DFT results

compound & space group & theory & αa (300 K) [ppm/K] & thermal expansion coefficient along the b axis at 300 K [ppm/K] & lattice thermal expansion coefficient (1/c)(dc/dT) at 300 K [ppm/K] & experiment \\
\hline
beta-SeO2 & Pmc21 & r2SCAN+rVV10 & 15.7 & 8.8 & 63.0 & - \\
orthorhombic perovskite scandium aluminate & - & r2SCAN & 5.6 & 7.0 & 9.0 & linear thermal expansion coefficient 9 10⁻⁶/K (283 to 1373 K, high-temperature X-ray powder diffraction) \\
Mn₃Pd₅ & Cmmm & r2SCAN & 4.1 & 18.9 & 16.3 & - \\
MnP-type rhodium monoarsenide & - & r2SCAN & 8.9 & 8.6 & 16.0 & - \\
Ba₂O₆SrTe & R3̄ & r2SCAN & -0.7 & -0.7 & 30.0 & - \\
GaO₆Sc₃ & R3̄ & r2SCAN & 7.3 & 7.3 & 5.7 & - \\
beta-tantalum & P4₂/mnm & r2SCAN & 3.9 & 3.9 & 8.2 & Ta (Im-3m): linear thermal expansion coefficient 6.5 10⁻⁶/K (at STP); Ta (bcc, Im-3m): linear thermal expansion coefficient 6.5 10⁻⁶/K (293 K) \\